{"compound": "AlScCu₂Cl₈", "space_group": "C2", "method": "GW (G0W0@HSE06)", "calculated band gap [eV]": 5.4}
{"compound": "InAu", "space_group": "Cmcm", "method": "HSE", "calculated band gap [eV]": 0.0, "measured": "InAu (phase not stated): band gap 0 eV (a metal, no gap)"}
{"compound": "BaK₆Br₈", "space_group": "Fm3̄m", "method": "HSE", "calculated band gap [eV]": 5.8}
{"compound": "In₂Ag₃La", "space_group": "Cmmm", "method": "GGA-PBEsol", "calculated band gap [eV]": 0.0}
{"compound": "VPbBr₄", "space_group": "C2/m", "method": "HSE", "calculated band gap [eV]": 3.0}
{"compound": "GaCdSbSe", "space_group": "Pca2₁", "method": "HSE", "calculated band gap [eV]": 1.2}
{"compound": "DyO₂H₂Br", "space_group": "P2₁/m", "method": "HSE", "remark": "4f levels left out", "calculated band gap [eV]": 5.2}
{"compound": "PdSrF₄", "space_group": "Fddd", "method": "r²SCAN", "calculated band gap [eV]": 1.4}
{"compound": "MnCd₂Tl₃Cl₉", "space_group": "P3̄m1", "method": "HSE", "calculated band gap [eV]": 3.2}
{"compound": "Ba3O2Cl2", "space_group": "C2/m", "method": "HSE", "calculated band gap [eV]": 3.9}
{"compound": "CsIF", "space_group": "I4/mmm", "system": "at the lattice parameters of CsBrF", "method": "DD-r2SCANH", "calculated band gap [eV]": 4.7}
{"compound": "Cs2KRbAu2P2", "space_group": "Pm", "system": "at 8 GPa", "method": "evGW@r2SCAN", "calculated band gap [eV]": 1.3}
{"compound": "pyrite-type GeN2", "space_group": "Pa-3", "method": "r²SCAN", "calculated band gap [eV]": 3.0}
{"compound": "ThSrK₂Se₄", "space_group": "P2/m", "method": "HSE", "calculated band gap [eV]": 2.8}
{"compound": "MgIn2SnN4", "space_group": "I-42m", "method": "HSE", "calculated band gap [eV]": 1.4}
{"compound": "CuS", "space_group": "F-43m", "method": "r2SCAN+rVV10", "calculated band gap [eV]": 0.0}
{"compound": "Ru2CoNiSi4", "space_group": "Cmmm", "system": "+1.5% biaxial strain in the (010) plane", "method": "r²SCAN", "calculated band gap [eV]": 0.0}
{"compound": "In₂NaSbO₆", "space_group": "R3", "method": "HSE", "calculated band gap [eV]": 3.2}
{"compound": "Al2NP", "space_group": "R3m", "system": "at 10 GPa", "method": "HSE", "calculated band gap [eV]": 0.3}
{"compound": "SnCaS₃", "space_group": "Cmcm", "method": "r2SCAN+SOC", "calculated band gap [eV]": 0.9, "measured": "SnCaS3 (orthorhombic, Pnma): band gap 1.72 eV (film)"}
{"compound": "GaTe", "space_group": "R3m", "method": "HSE06+D3", "calculated band gap [eV]": 0.6, "measured": "GaTe (monoclinic layered, C2/m): band gap 1.66 eV (photoluminescence)"}
{"compound": "brownmillerite Co₂La₂O₅", "method": "HSE", "calculated band gap [eV]": 3.3}
{"compound": "CaN₆", "space_group": "Fddd", "system": "at the lattice parameters of SrN₆", "method": "B3LYP+SOC", "calculated band gap [eV]": 4.9}
{"compound": "MoW₂Se₆", "space_group": "P6̄m2", "system": "+0.75% equibiaxial strain in (0001)", "method": "GFN1-xTB (tight binding)", "remark": "doubtful: it relaxed to a cell whose proportions differ from the given one's by over 8%", "calculated band gap [eV]": 1.0}
{"compound": "PtSr₂O₄", "space_group": "Cmmm", "method": "LDA", "calculated band gap [eV]": 0.7}
{"compound": "CuGePSe", "space_group": "R3m", "system": "+1.5% equibiaxial strain in (101̄0)", "method": "HSE", "calculated band gap [eV]": 0.0}
{"compound": "Sr4Ge3Si", "space_group": "Pmm2", "method": "HSE", "calculated band gap [eV]": 0.0}
{"compound": "Ba4Hf3PbO12", "space_group": "P4/mmm", "method": "M06-2X", "calculated band gap [eV]": 5.5}
{"compound": "ordered NiSb₀.₅As₀.₅", "space_group": "Pbcm", "method": "HSE", "calculated band gap [eV]": 0.0}
{"compound": "C₆H₁₆CoN₁₀O₈", "space_group": "P1̄", "system": "+1.2% equibiaxial strain in (001)", "method": "r2SCAN0", "calculated band gap [eV]": 6.3}
{"compound": "Zr₄GeSb", "space_group": "P4/mcc", "method": "r²SCAN", "calculated band gap [eV]": 0.0}
{"compound": "GdVO4", "system": "(100) film, about 7 Å thick, with Se for the outermost O", "method": "r²SCAN", "calculated band gap [eV]": 1.1}